Computed values

According to r2SCAN, IrSbTe (space group P213) has a formation energy of -0.48 eV per atom.

At the r2SCAN level, La2Pr2O4Se3 (space group Amm2) shows a formation energy of -3.06 eV per atom.

At the r2SCAN level, Co4NiAu (space group P4/mmm) shows a formation energy of 0.11 eV per atom.

At the rVV10 level, pyrochlore-type La2Zr2O7 shows a formation energy of -3.73 eV per atom. When it is measured, the formation enthalpy is -4102 kJ/mol (powder, 298 K, high-temperature oxide melt drop solution calorimetry).

At the r2SCAN level, YCo4Al (space group F-43m) shows a formation energy of -0.14 eV per atom.

According to revPBE+D3, cubic GeTe has a formation energy of -0.11 eV per atom. Experimentally, GeTe (R3m) has a formation enthalpy of -0.169 eV/atom (298 K).

At the r2SCAN level, Ni6Sb (space group R-3m) shows a formation energy of 0.04 eV per atom.

According to r2SCAN+rVV10, CsTl2ScI6 (space group R3) has a formation energy of -1.17 eV per atom.